DFT results

KYS2 (space group R-3m) | r²SCAN and r²SCAN+rVV10 | ε(0) 10.6
Li3CeSb2 (space group P-3m1) | r²SCAN and HSE06 | ε(0) 24.6
CaCuScSeS2 (space group Cmcm) | DFT (r2SCAN) | ε(0) 19.7
NiMn4O8 (space group C2/m) | r²SCAN+U and HSE06 | ε(0) 11.6
wakefieldite (YVO4), (001) biaxial strain, ε = -3% | DFT (PBEsol) | ε(0) 11.8 [measured: unstrained YVO4 (I41/amd): static permittivity = 9.9 (polycrystal, microwave dielectric measurement)]
CaZn2Ga2N4 (space group Cm) | DFT (r2SCAN) | ε(0) 20.4
RbCl3 (space group R-3m) | DFT (PBEsol) | ε(0) 7.4
Hf2ZrN4 (space group C2/m) | DFT (r2SCAN) (remark: doubtful: two programs disagree under PBEsol) | ε(0) 46.0
Sr2SnIrO6 (space group P21/c) | r²SCAN and HSE06 | ε(0) 15.2
Cu2MoTe4 (space group I-42m) | r²SCAN and r²SCAN+rVV10 | ε(0) 12.8
BaTeO3 (space group P21/m) | DFT (r2SCAN) | ε(0) 13.1 [measured: BaTeO3 (phase not stated): static permittivity = 10 (ceramic, microwave frequency)]
GaAlS2Se (space group Cm), (100) biaxial strain, ε_∥ = +1%, ε_⊥ = 0 | DFT (PBEsol) | ε(0) 9.4
santarosaite (CuB2O4) | hybrid DFT (HSE06) | ε(0) 5.8 [measured: static permittivity = 5.3 (tetragonal, ceramic, 293 K, terahertz time domain spectroscopy)]
BeGeAsP (space group I2_12_12_1) | DFT (r2SCAN) | ε(0) 11.5
Ca3Al2O6 (space group P2_1) | r²SCANh | ε(0) 13.2 [measured: Ca3Al2O6 (Pa-3): static permittivity = 14.5 (ceramic, microwave frequency, sintered at 1425 C)]
MnO2 (space group P4_2/m) | r²SCAN+U and HSE06 | ε(0) 10.6 [measured: MnO2 (pyrolusite, P42/mnm): static permittivity = 12.8]
Ba2PrRuO6 (space group C2/m) | r²SCAN and HSE06 | ε(0) 27.5
Y2(CN2)3 (space group R-3c) | DFT (r2SCAN) | ε(0) 8.3
BaSiS3 (space group C2/m) | DFT (r2SCAN) | ε(0) 12.5
Pb2VO2F5 (space group P-1) | DFT (r2SCAN) | ε(0) 25.1
ZnSn(BO3)2 (space group R-3) | r²SCANh | ε(0) 9.4
α-V2O5 | r²SCAN+U | ε(0) 16.0 [measured: static permittivity = 13.84]
MnTaO3F (space group P-1) | r²SCAN+U and HSE06 | ε(0) 17.5
ferroelectric orthorhombic ZrO2, [001]–[010] shear strain: +1.2% | DFT (PBEsol) | ε(0) 26.2 [measured: unstrained ZrO2 (phase not stated): static permittivity = 25 (approximate value)]